r2SCAN meta-GGA run on CrMgON (No. 123) finished: bulk over shear modulus = 1.30, longitudinal sound speed = 9.26 km/s, transverse sound speed = 5.70 km/s, mean sound speed = 6.29 km/s, Debye temperature = 893 K, minimum lattice thermal conductivity = 2.6 W/(m K)
r2SCAN meta-GGA run on Ru2CeP2 (No. 139) (remark: metallic, and in good metals electrons carry most of the heat) finished: bulk over shear modulus = 1.38, longitudinal sound speed = 5.77 km/s, transverse sound speed = 3.50 km/s, mean sound speed = 3.87 km/s, Debye temperature = 456 K, minimum lattice thermal conductivity = 1.1 W/(m K)
r2SCAN meta-GGA run on Ga2CuZr6 (No. 189) (remark: metallic, and in good metals electrons carry most of the heat) finished: bulk over shear modulus = 2.17, longitudinal sound speed = 5.13 km/s, transverse sound speed = 2.74 km/s, mean sound speed = 3.07 km/s, Debye temperature = 335 K, minimum lattice thermal conductivity = 0.80 W/(m K)
r2SCAN meta-GGA run on Pd5MgP2 (No. 71) (remark: metallic, and in good metals electrons carry most of the heat) finished: bulk over shear modulus = 5.03, longitudinal sound speed = 4.44 km/s, transverse sound speed = 1.76 km/s, mean sound speed = 1.99 km/s, Debye temperature = 237 K, minimum lattice thermal conductivity = 0.70 W/(m K)
r2SCAN meta-GGA run on Pt4RhV (No. 36) (remark: metallic, and in good metals electrons carry most of the heat) finished: bulk over shear modulus = 2.19, longitudinal sound speed = 4.75 km/s, transverse sound speed = 2.53 km/s, mean sound speed = 2.83 km/s, Debye temperature = 345 K, minimum lattice thermal conductivity = 0.91 W/(m K)
r2SCAN meta-GGA run on H-LaBO3 finished: bulk over shear modulus = 2.46, longitudinal sound speed = 5.78 km/s, transverse sound speed = 2.96 km/s, mean sound speed = 3.32 km/s, Debye temperature = 422 K, minimum lattice thermal conductivity = 1.2 W/(m K)
r2SCAN meta-GGA run on CdO (No. 216) finished: bulk over shear modulus = 6.93, longitudinal sound speed = 4.43 km/s, transverse sound speed = 1.54 km/s, mean sound speed = 1.75 km/s, Debye temperature = 205 K, minimum lattice thermal conductivity = 0.65 W/(m K) [experiment: CdO (NaCl structure, Fm-3m): Debye temperature = 255 K (diffraction, divalent-ion scattering factors, X-ray Debye-Waller factors)]
r2SCAN meta-GGA run on Ba2SrCaRh (P4/mmm) (remark: metallic, and in good metals electrons carry most of the heat) finished: bulk over shear modulus = 1.74, longitudinal sound speed = 3.02 km/s, transverse sound speed = 1.72 km/s, mean sound speed = 1.92 km/s, Debye temperature = 162 K, minimum lattice thermal conductivity = 0.29 W/(m K)
r²SCAN+rVV10 run on Ba4P2O (I4/mmm) finished: bulk over shear modulus = 1.93, longitudinal sound speed = 4.07 km/s, transverse sound speed = 2.25 km/s, mean sound speed = 2.51 km/s, Debye temperature = 237 K, minimum lattice thermal conductivity = 0.48 W/(m K)
r2SCAN meta-GGA run on Fe4YB (No. 191) (remark: metallic, and in good metals electrons carry most of the heat) finished: bulk over shear modulus = 1.70, longitudinal sound speed = 6.26 km/s, transverse sound speed = 3.60 km/s, mean sound speed = 3.99 km/s, Debye temperature = 504 K, minimum lattice thermal conductivity = 1.3 W/(m K)
r2SCAN meta-GGA run on IrYF7 (No. 14) finished: bulk over shear modulus = 1.77, longitudinal sound speed = 4.24 km/s, transverse sound speed = 2.41 km/s, mean sound speed = 2.67 km/s, Debye temperature = 329 K, minimum lattice thermal conductivity = 0.86 W/(m K)
r2SCAN meta-GGA run on PtIr2W2B5 (No. 44) (remark: metallic, and in good metals electrons carry most of the heat) finished: bulk over shear modulus = 1.88, longitudinal sound speed = 5.83 km/s, transverse sound speed = 3.25 km/s, mean sound speed = 3.62 km/s, Debye temperature = 488 K, minimum lattice thermal conductivity = 1.4 W/(m K)
r2SCAN meta-GGA run on MgRh2Te (P4/mmm) (remark: metallic, and in good metals electrons carry most of the heat) finished: bulk over shear modulus = 2.86, longitudinal sound speed = 4.82 km/s, transverse sound speed = 2.36 km/s, mean sound speed = 2.65 km/s, Debye temperature = 312 K, minimum lattice thermal conductivity = 0.83 W/(m K)
r2SCAN meta-GGA run on SnPd2Y (No. 11) (remark: metallic, and in good metals electrons carry most of the heat) finished: bulk over shear modulus = 3.28, longitudinal sound speed = 3.86 km/s, transverse sound speed = 1.80 km/s, mean sound speed = 2.03 km/s, Debye temperature = 224 K, minimum lattice thermal conductivity = 0.57 W/(m K) [experiment: SnPd2Y (cubic L21 Heusler, Fm-3m): Debye temperature = 210 K (ceramic, calorimetric, relaxation calorimetry)]
r2SCAN meta-GGA run on InRu4Hf3 (No. 166) (remark: metallic, and in good metals electrons carry most of the heat) finished: bulk over shear modulus = 2.10, longitudinal sound speed = 5.05 km/s, transverse sound speed = 2.72 km/s, mean sound speed = 3.04 km/s, Debye temperature = 354 K, minimum lattice thermal conductivity = 0.90 W/(m K)
r2SCAN meta-GGA run on Fe2Ge (No. 62) (remark: metallic, and in good metals electrons carry most of the heat) finished: bulk over shear modulus = 2.32, longitudinal sound speed = 4.67 km/s, transverse sound speed = 2.44 km/s, mean sound speed = 2.73 km/s, Debye temperature = 348 K, minimum lattice thermal conductivity = 0.98 W/(m K)
r2SCAN meta-GGA run on ZnAg2Ba2 (No. 12) (remark: metallic, and in good metals electrons carry most of the heat) finished: bulk over shear modulus = 2.56, longitudinal sound speed = 2.66 km/s, transverse sound speed = 1.35 km/s, mean sound speed = 1.51 km/s, Debye temperature = 142 K, minimum lattice thermal conductivity = 0.30 W/(m K)
r²SCAN+rVV10 run on C12H10BiI3N2 (No. 2) finished: bulk over shear modulus = 2.04, longitudinal sound speed = 2.98 km/s, transverse sound speed = 1.62 km/s, mean sound speed = 1.81 km/s, Debye temperature = 219 K, minimum lattice thermal conductivity = 0.57 W/(m K)
r²SCAN+rVV10 run on Cu2SrBaSb2 (No. 164) finished: bulk over shear modulus = 1.46, longitudinal sound speed = 4.11 km/s, transverse sound speed = 2.46 km/s, mean sound speed = 2.72 km/s, Debye temperature = 269 K, minimum lattice thermal conductivity = 0.56 W/(m K)
r2SCAN meta-GGA run on Al3Fe3Mn2 (No. 71) (remark: metallic, and in good metals electrons carry most of the heat) finished: bulk over shear modulus = 2.48, longitudinal sound speed = 5.66 km/s, transverse sound speed = 2.90 km/s, mean sound speed = 3.24 km/s, Debye temperature = 409 K, minimum lattice thermal conductivity = 1.1 W/(m K)
r2SCAN meta-GGA run on ZnCu2La3 (No. 123) (remark: metallic, and in good metals electrons carry most of the heat) finished: bulk over shear modulus = 2.41, longitudinal sound speed = 3.53 km/s, transverse sound speed = 1.82 km/s, mean sound speed = 2.04 km/s, Debye temperature = 208 K, minimum lattice thermal conductivity = 0.47 W/(m K)
r2SCAN meta-GGA run on InTb2Ge2 (No. 127) (remark: metallic, and in good metals electrons carry most of the heat) finished: bulk over shear modulus = 1.99, longitudinal sound speed = 3.84 km/s, transverse sound speed = 2.11 km/s, mean sound speed = 2.35 km/s, Debye temperature = 247 K, minimum lattice thermal conductivity = 0.56 W/(m K)
r2SCAN meta-GGA run on CoSc6Se2 (No. 189) (remark: metallic, and in good metals electrons carry most of the heat) finished: bulk over shear modulus = 1.74, longitudinal sound speed = 5.50 km/s, transverse sound speed = 3.14 km/s, mean sound speed = 3.48 km/s, Debye temperature = 385 K, minimum lattice thermal conductivity = 0.90 W/(m K)
r²SCAN+U run on CrF3 (No. 167) finished: bulk over shear modulus = 0.94, longitudinal sound speed = 5.22 km/s, transverse sound speed = 3.46 km/s, mean sound speed = 3.79 km/s, Debye temperature = 498 K, minimum lattice thermal conductivity = 1.3 W/(m K)